orthorhombic NaOsO3 [Pnma]; r2SCAN0; a-axis lattice constant 5.343 angstrom; b-axis lattice constant 7.520 angstrom; lattice parameter c 5.287 angstrom [observed: a = 5.383, b = 7.576, c = 5.324 Å (powder, X-ray diffraction at ambient conditions, on the paper's own axes)]
orthorhombic LiMg2ReN4 [Pmn21], evaluated at temperature T = 600 K; r²SCAN; κL,a 6.3 W/m-K; b-axis lattice thermal conductivity 6.9 W/m-K; lattice thermal conductivity along the c axis 8.3 W/m-K
orthorhombic AgC4N3 [Ima2], (010) biaxial strain, ε = +0.8%; rev-vdW-DF2; V/N 15.3 Å^3/atom
orthorhombic ZnBe2O3 [Imm2], temperature: 300; Boltzmann equation in PET-MAD, on a structure that the potential relaxed and DFT didn't; coherence fraction κC/κL at room temperature (MLIP, BTE) 0.58 %; fraction of the scattering of heat-carrying phonons arising from four-phonon (4ph) processes at room temperature in a Boltzmann transport calculation with a machine learning interatomic potential (MLIP) 3.8 %; Λ at κ_cum/κL = 0.5 (MLP-based phonon BTE, 300 K) 118.7 nm; 300 K lattice thermal conductivity (LTC) along a from the Peierls–Boltzmann equation using a machine-learned potential 52.66 W/m-K; phononic thermal conductivity κph parallel to the crystallographic b axis at room temperature from the BTE with a machine learning potential (MLP) 29.85 W/m-K; lattice thermal conductivity κL in the c direction at room temperature from the phonon BTE with a machine learning interatomic potential 36.36 W/m-K
rhombohedral YAg(SeO4)2 [R-3]; r²SCAN; slope of Eg versus pressure 27.4 meV/GPa; calculated ∂Eg/∂(ln V) -1.02 eV; calculated derivative of the smallest direct gap with respect to ln V -0.45 eV; bulk modulus B 37.3 GPa
cubic Rh (100) on a hexagonal ZnO (11-20) substrate; r2SCAN+rVV10 with HSE06 band edges (remark: this method failed a lab check: a barrier's change between two metals on one substrate); n-type SBH 0.20 eV; p-type SBH 2.32 eV
IrGa [P213]; r²SCAN; main component Vzz of the EFG tensor at Ga -6.71 ×10²¹ V/m²; η of the EFG at Ga 0.00; magnitude of the Ga quadrupole coupling constant 27.8 MHz; frequency of the uppermost Ga NQR line 13.9 MHz
SnGeCSi5 [P222], -1.5% uniaxial strain along [001]; r²SCAN; near-Fermi-level density of states (DOS, window half-width ≈ 0.2 eV) 0.093 states/eV per atom; strain energy Es 1.699 meV per atom; uniaxial tensile stress (negative in compression) -1.875 GPa